| formula | space group | functional | electron phonon coupling lambda | three lowest branches share of lambda [%] | superconducting temperature [K] | superconducting temperature anisotropic [K] | Sommerfeld coefficient with phonon enhancement [mJ/(K² mol of formula units)] | states of both spins at Fermi level [per eV per atom] | lab value |
|---|---|---|---|---|---|---|---|---|---|
| titanium monoboride | Pnma | DFT-r2SCAN | 0.29 | 24 | 0.00 | 0.00 | 2.8 | 0.45 | Sommerfeld coefficient = 2.96 mJ/(mol K²) |
| LaAuAl3 | I4mm | PBEsol + SOC | 0.20 | 33 | 0.00 | 0.00 | 3.5 | 0.24 | Sommerfeld coefficient = 3.24 mJ/(mol K²) (from the heat capacity, on a polycrystal) |
| orthorhombic platinum monogermanide | - | DFT-r2SCAN | 0.37 | 28 | 0.00 | 0.13 | 1.5 | 0.23 | superconducting temperature = 0.4 K, Sommerfeld coefficient = 1.39 mJ/(mol K²) (below 6 K, from the heat capacity, on a polycrystal) |
| silver subfluoride (Ag₂F) | P3̄m1 | DFT-r2SCAN | 0.30 | 50 | 0.00 | 0.00 | 1.0 | 0.11 | superconducting temperature = 0.066 K, Sommerfeld coefficient = 0.621 mJ/(mol K²) |